{"compound": "Cs2SnIBr5", "space_group": "I4mm", "method": "HSE", "calculated smallest valence-to-conduction band separation at the same k-point [eV]": 1.79, "calculated E_gap with SO coupling [eV]": 1.57, "calculated minimum direct band gap with spin-orbit coupling [eV]": 1.57, "expt.": "Cs2SnIBr5 (alloy, Fm-3m): optical gap 2.36 eV (film, UV-vis-NIR absorption edge)"}
{"compound": "FeNb2W", "space_group": "P4/mmm", "method": "r²SCAN + spin-orbit coupling", "MCA constant [MJ/m³]": 1.15, "E_MCA [meV per magnetic atom]": 0.46, "magnetic anisotropy field H_K [T]": 13, "magnetic hardness parameter κ": 5.42, "theoretical (BH)_max [kJ/m³]": 10, "spin contribution to the magnetization [T]": 0.22}
{"compound": "TiSn4O10", "space_group": "P-1", "system": "holes", "method": "HSE06 + spin-orbit coupling", "thermopower at 300 K for a doping level of 1e+18 cm⁻³ [uV/K]": 546, "thermopower at 300 K for a doping level of 1e+19 cm⁻³ [uV/K]": 350, "thermopower at 300 K for a doping level of 1e+20 cm⁻³ [uV/K]": 165, "thermopower at 300 K for a doping level of 1e+21 cm⁻³ [uV/K]": 54}
{"compound": "CO5SbTi", "space_group": "C2/m", "method": "r²SCAN+U+rVV10", "enthalpy of formation [eV/atom]": -2.04}
{"compound": "TiV(PO4)2", "space_group": "P1", "method": "r²SCAN+U", "B/G ratio": 2.24, "longitudinal wave velocity [km s⁻¹]": 8.32, "transverse speed of sound [km s⁻¹]": 4.40, "Debye sound velocity v_D [km s⁻¹]": 4.92, "Debye temperature (Θ_D) [K]": 635, "κ_min [W m⁻¹ K⁻¹]": 1.8}
{"compound": "AgCsF6K", "space_group": "C2", "method": "r²SCAN shifted to the HSE06 gap", "long-wavelength refractive index": 1.59, "clamped-ion dielectric permittivity ε(∞)": 2.53, "optical constant n at 589 nm": 1.69, "birefringence in the long-wavelength limit": 0.054, "optical anisotropy Δn (589 nm)": 0.126, "direct absorption onset at α = 1 μm⁻¹ [eV]": 2.21}
{"compound": "Ga12NiSc4", "space_group": "Im-3m", "method": "r²SCAN", "spectral reflectance R(λ) at 450 nm [%]": 61, "spectral reflectance R(λ) at 550 nm [%]": 62, "spectral reflectance R(λ) at 633 nm [%]": 61, "spectral reflectance R(λ) at 650 nm [%]": 62}
{"compound": "Cu2FePt3", "space_group": "Cmmm", "method": "r²SCAN", "bulk resistivity times mean free path along the axis where the product is largest [×10⁻¹⁶ Ω m²]": 22.8}
{"compound": "Ba3F3Se", "space_group": "R-3", "method": "r²SCAN+rVV10", "average Ba Bader charge [e]": 1.47, "average Se Bader charge [e]": -1.44, "average F Bader charge [e]": -0.88}
{"compound": "Pb6S5", "space_group": "C2/m", "method": "r²SCAN + spin-orbit coupling", "remark": "The undoped crystal's own electrons and holes change the coefficient by 10 μV/K or more up to 10²⁰ per cm³ at 300 K, up to 10²⁰ at 600 K and up to 10²¹ at 900 K, and the second set's often at heavier doping and lower temperature too. Those values, of which some even have their sign reversed, hang on the overlap, and on giving electrons and holes the same relaxation time. r2SCAN can close a real gap. HSE06 gives these bands no gap", "Seebeck coefficient along the most conductive principal axis at 300 K without doping [uV/K]": 43, "Seebeck coefficient along the most conductive principal axis at 600 K without doping [uV/K]": 79, "Seebeck coefficient along the most conductive principal axis at 900 K without doping [uV/K]": 89, "undoped Seebeck coefficient along the second-best conducting direction at 300 K [uV/K]": -46, "undoped Seebeck coefficient along the second-best conducting direction at 600 K [uV/K]": -71, "undoped Seebeck coefficient along the second-best conducting direction at 900 K [uV/K]": -77}
{"compound": "NaSn2", "space_group": "C2/m", "method": "r²SCAN", "modulus of rigidity (G) [GPa]": 17.5, "Young's modulus (Y) [GPa]": 43.9, "ν": 0.25, "theoretical density [g/cm3]": 4.88, "bulk modulus B [GPa]": 29.4, "Ranganathan–Ostoja-Starzewski anisotropy index": 0.72}
{"compound": "skutterudite IrP3", "space_group": "Im-3", "method": "r²SCAN", "B/G ratio": 1.44, "longitudinal wave velocity [km s⁻¹]": 6.97, "transverse speed of sound [km s⁻¹]": 4.19, "Debye sound velocity v_D [km s⁻¹]": 4.63, "Debye temperature (Θ_D) [K]": 544, "κ_min [W m⁻¹ K⁻¹]": 1.3}
{"compound": "melt-quenched amorphous (SiO2)0.701(K2O)0.195(Na2O)0.104", "method": "r²SCAN+rVV10", "remark": "a learned potential made the glass; the cells have voids", "mass per unit volume [g/cm3]": 2.38}
{"compound": "Lu6RuO12", "space_group": "R-3", "method": "r²SCAN", "volume dependence of the magnetic moment, ∂ln m/∂ln V": -3.17, "bulk modulus B [GPa]": 162}
{"compound": "Co4PdSe8", "space_group": "F-43m", "method": "r²SCAN", "remark": "metallic, and in good metals electrons carry most of the heat", "B/G ratio": 3.26, "longitudinal wave velocity [km s⁻¹]": 4.02, "transverse speed of sound [km s⁻¹]": 1.88, "Debye sound velocity v_D [km s⁻¹]": 2.11, "Debye temperature (Θ_D) [K]": 235, "κ_min [W m⁻¹ K⁻¹]": 0.61}
{"compound": "orthorhombic W2C(101)/hexagonal InN(0001)A", "method": "r²SCAN+rVV10", "shortest interatomic distance across the interface [Å]": 1.92, "interface dipole Δ [eV]": -0.10}